Simulation summary

At the r2SCAN+rVV10 level, ThPdBi (F-43m) shows a magnetic moment of 0.00 μ_B/atom.
According to r2SCAN meta-GGA, SrAlSbTe4 (P21/m) has a calculated lowest direct bandgap of 1.62 eV.
According to HSEsol, K3Zr2Cl9 (P63/m) has a calculated electronic band gap of 1.77 eV.
According to PBEsol+DMFT at 600 K with a fixed double counting, NaV3C2O2 (P63/mmc) (double counting: fixed, kelvin: 600) has a relative DMFT spectral weight of the magnetic ions at the poorer gap edge (taken as 0 for no gap or a gap set by a wide band) of 0.0 %.
At the r2SCAN, with polar phonons by Feynman's polaron level, zinc-blende MgSe shows an electron large-polaron effective mass of 0.245 mₑ and a large-polaron mass m_pol (holes) of 2.039 mₑ.
According to DFT (PBEsol), ScInN2 (P3m1) has an average volume per atom of 14.8 Å^3/atom.
At the r2SCAN meta-GGA level, La2NiGa10 (I4/mmm) shows an average volume per atom of 18.9 Å^3/atom.
According to r2SCAN meta-GGA, ZrNb (Pm-3m) has an average volume per atom of 20.7 Å^3/atom.
According to r2SCAN meta-GGA, cubic Ca2Si has a calculated electronic band gap of 0.75 eV. Measurements on Ca2Si (Pnma) find a band gap of 0.9 eV (298 K).
At the PBEsol with Hubbard-I f levels level, YbNbN2 (R-3m) shows a calculated energy gap within Hubbard-I (either gapless or with a 4f level as a gap edge) of 0.0 eV.
At the HSE06 hybrid DFT level, ferruccite (NaBF4) (Cmcm) shows an ε(0) of 4.7.
According to DFT (PBEsol), MgAuSn (P6_3mc) has a lowest q = 0 optical phonon frequency ν_opt (minus sign if imaginary) of 43.67 cm-1, a basal-plane ρ_e-ph at 300 K of 12.08 μΩ-cm, a ρ_c (phonon-limited, 300 K) of 16.68 μΩ-cm, an electron-phonon coupling parameter of 0.432 and an electronic mean free path ℓ at 300 K of 10.27 nm.
At the MACE-MPA-0 (machine-learned potential) level, CsCl-type MgRh (Pm-3m) shows an average volume per atom of 15.4 Å^3/atom. In the lab, it shows a volume of 14.88 Å³/atom (diffraction).
At the PET-OMat, by classical dynamics at 300 K level, TaNiGa (Cmcm) (temperature: 1600) shows a linear thermal expansivity at 300 K by molecular dynamics using a universal machine-learned force field of 11.1 ppm/K.
According to DFT (PBEsol), ordered Ba0.25Sr0.75S (Pm-3m) has an incompressibility of 51 GPa.
According to r2SCAN meta-GGA, AlSiP4 (P2_1/c) has a formation enthalpy of -0.22 eV atom⁻¹.
According to DFT (PBEsol), CoGa3 (P4/mmm) has an elastic stiffness constant C44 of -8.18 GPa.
At the HSE06+D3 level, Gd2SnI2 (P-3m1) shows a largest site-resolved magnetic moment of 7.10 μ_B, a saturation magnetization of 0.00 T and a FM stabilisation energy against the most favourable competing order of -15 meV per magnetic atom.
At the r2SCAN+rVV10 level, CaPb3Br8 (Pm-3m) (remark: without LO-TO splitting) shows a highest phonon wavenumber at q = 0 (without LO–TO splitting) of 142 cm-1.
According to HSE06 hybrid DFT, SiClF2 (P-1) has a calculated lowest direct bandgap of 2.87 eV.
At the r2SCAN meta-GGA level, Mn3Ga4Si3N10 (C2) shows a calculated lowest direct bandgap of 1.92 eV.
According to r2SCAN+U, KCr2F6 (C2/c) has a ρ of 3.07 g cm⁻³ and an E_hull (compound itself excluded from the hull) of 24 meV atom⁻¹.
According to r2SCAN meta-GGA, LiMgMn2S4 (Imma) has an average volume per atom of 17.0 Å^3/atom.
At the r2SCAN meta-GGA level, Ti3Tc2C4 (R-3m) shows an average volume per atom of 10.7 Å^3/atom.